PBEsol gives tetragonal IrV an atomic volume of 13.4 Å³/atom. Experiment gives IrV (P4/mmm) a volume of 14.00 Å³/atom (diffraction).
PET-OMat-S+D3(BJ) (machine-learned potential) predicts that C₁₂H₁₀CuN₁₂ (P1̄) (+1.5% biaxial strain in the (001) plane) has an atomic volume of 11.1 Å³/atom. Experimentally, unstrained C12H10CuN12 (P-1) has a volume of 10.92 Å³/atom (293 K, diffraction).
PBEsol gives RhGe₂ (I4/mcm) an atomic volume of 15.5 Å³/atom.
r2SCAN predicts that A15 V3As (Pm-3n) has an atomic volume of 13.0 Å³/atom.
r2SCAN gives Mo₂Pr₂C₃ (P2₁/c) an atomic volume of 16.1 Å³/atom. When it is measured, the volume is 15.66 Å³/atom (diffraction).
optPBE-vdW gives Al2Si2TeS (P2/m) an atomic volume of 25.3 Å³/atom.
r2SCAN predicts that AlErTeO₆ (P3̄1c) has an atomic volume of 11.6 Å³/atom.
MACE-MPA-0 (machine-learned potential) gives Ta2TiGe3C6 (P3m1) an atomic volume of 12.9 Å³/atom.
r2SCAN gives Ru₄GdCsSi₂As₂ (P4/mmm) an atomic volume of 20.8 Å³/atom.
r2SCAN gives PtAu2Sn2Ge2 (C2/m) an atomic volume of 20.7 Å³/atom.
r2SCAN+rVV10 gives Sc₂S₂IBr (Pmm2) an atomic volume of 27.4 Å³/atom.
r2SCAN+rVV10 gives SnPbKBr₆ (P3̄1c) an atomic volume of 36.4 Å³/atom.
r2SCAN gives Na₇O₆P (Ibam) an atomic volume of 13.7 Å³/atom.
r2SCAN predicts that Ti6NS2 (C2/m) has an atomic volume of 13.6 Å³/atom.
SCAN+rVV10 gives Al₃InN₃As (R3m) an atomic volume of 14.2 Å³/atom.
r2SCAN predicts that HfAg₂O₃ (Cm) has an atomic volume of 15.0 Å³/atom.
RPBE gives CsMnBr3 (P63/mmc) an atomic volume of 39.2 Å³/atom. When CsMnBr3 (P63/mmc) is measured, the volume is 32.76 Å³/atom (diffraction).
r2SCAN gives AlGa₃PAs₃ (P3m1) (-2% biaxial strain in the (0001) plane) an atomic volume of 21.4 Å³/atom.
r2SCAN gives Na2HfSi4O11 (C2/c) an atomic volume of 13.0 Å³/atom.
r2SCAN+rVV10 predicts that VAgCs₂Te₄ (Fddd) has an atomic volume of 38.7 Å³/atom.
r2SCAN gives MgHfN2 (R-3m) an atomic volume of 11.2 Å³/atom.
r2SCAN+rVV10 predicts that K2Zn2BiAs (P-6m2) has an atomic volume of 29.2 Å³/atom.
r2SCAN predicts that Pt₃IrSr₂Sb₄ (P4̄m2) has an atomic volume of 23.2 Å³/atom.
r2SCAN+rVV10 predicts that CdPt₃Mg₄ (Im3̄m) has an atomic volume of 16.2 Å³/atom.